Within HSE06, triclinic ErNi2ScO5 (No. 2) (remark: 4f levels left out) is found to have a calculated VBM–CBM gap of 4.8 eV.
monoclinic MgCd5S4Se2 (No. 8) was studied in HISS, where its calculated VBM–CBM gap equals 2.6 eV.
tetragonal NaLi3Ca2Zr2F16 (No. 81) was studied in HSE06, where its calculated VBM–CBM gap equals 8.5 eV.
triclinic C28H32O4S2 (No. 2) was studied in HSE06, where its calculated VBM–CBM gap equals 1.8 eV.
Within r2SCAN+rVV10, MgZn2Cl6 (C2/m) (-0.75% biaxial strain in the (001) plane) is found to have a calculated VBM–CBM gap of 5.1 eV.
Within AM05, tetragonal Pb4SnSe3Te2 (No. 107) is found to have a calculated VBM–CBM gap of 0.4 eV.
Within HSE06, triclinic AgZn2I5 (No. 1) (at 3 GPa) is found to have a calculated VBM–CBM gap of 3.2 eV.
When LaSeF (P4/nmm) is measured, the band gap is 2.3 eV (powder, diffuse reflectance). orthorhombic LaSeF (No. 62) was studied in HSE06, where its calculated VBM–CBM gap equals 4.0 eV.
cubic AgHgF3 (No. 221) was studied in HSE06 (remark: doubtful), where its calculated VBM–CBM gap equals 1.1 eV.
Within r2SCAN+D3(BJ), tetragonal Rb2TiCl4Br2 (No. 139) is found to have a calculated VBM–CBM gap of 2.0 eV.
orthorhombic CsMgAuS2 (No. 67) was studied in PBE0, where its calculated VBM–CBM gap equals 3.7 eV.
tetragonal ordered Cd0.5Zn0.5O (No. 141) (cell parameters taken from MgZnO2) was studied in SCAN, where its calculated VBM–CBM gap equals 0.8 eV.
tetragonal ZrIr2Fe (No. 123) was studied in PBEsol+DMFT, where its calculated VBM–CBM gap equals 0.0 eV.
Within OFR2, monoclinic Y3ScGa2Se6 (No. 8) is found to have a calculated VBM–CBM gap of 0.0 eV.
MnAlSi62 (R3m) was studied in HSE06, where its calculated VBM–CBM gap equals 0.4 eV.
Within r2SCAN+rVV10, tetragonal Cs2CeSe2Cl2 (No. 139) is found to have a calculated VBM–CBM gap of 0.4 eV.
monoclinic ordered Ba0.5Ca0.5Te (No. 12) was studied in HSE06, where its calculated VBM–CBM gap equals 2.2 eV.
orthorhombic CoPd2Se2 (No. 72) was studied in r2SCAN, where its calculated VBM–CBM gap equals 0.0 eV.
CaCuP2O7 (P21/c) was studied in PBEsol, where its calculated VBM–CBM gap equals 0.9 eV.
Within HSE06, triclinic C10H12N2NiO6S2 (No. 2) is found to have a calculated VBM–CBM gap of 3.8 eV.
Within HSE06, orthorhombic PtRh2Cd (No. 65) is found to have a calculated VBM–CBM gap of 0.0 eV.
orthorhombic YUPo4 (No. 44) was studied in HSE06, where its calculated VBM–CBM gap equals 0.0 eV.
Within r2SCAN, tetragonal TiNi6Ge (No. 123) is found to have a calculated VBM–CBM gap of 0.0 eV.
monoclinic Na3Cd2FeO6 (No. 12) was studied in HSE06, where its calculated VBM–CBM gap equals 1.9 eV.
Measurements on unstrained GeTe (R3m) find an optical gap of 0.8 eV (crystalline, approximate absorption edge, probably Burstein-shifted above the true gap). rhombohedral GeTe (+1.5% shear deformation between [0001] and [1-100]) was studied in AM05, where its calculated VBM–CBM gap equals 0.4 eV.
monoclinic EuYCl4 (No. 15) was studied in HSE06, where its calculated VBM–CBM gap equals 0.0 eV.
Within r2SCAN, orthorhombic MgFeO4 (No. 30) (remark: doubtful: the gap is so narrow that the bands may be crossed or inverted) is found to have a calculated VBM–CBM gap of 0.1 eV.
Within r2SCAN+rVV10, monoclinic Cu(HSeO3)2 (No. 14) is found to have a calculated VBM–CBM gap of 1.9 eV.
Within HSE06+D3, monoclinic AlTe (No. 12) is found to have a calculated VBM–CBM gap of 1.8 eV.
MgYCu2Si2 (P-3m1) (on the lattice of MgYPt2Si2) was studied in HSE06, where its calculated VBM–CBM gap equals 0.0 eV.
Within r2SCAN, tetragonal LaAlN2 (No. 122) is found to have a calculated VBM–CBM gap of 2.5 eV.
Within r2SCAN, tetragonal LuRu2Si2 (No. 139) is found to have a calculated VBM–CBM gap of 0.0 eV.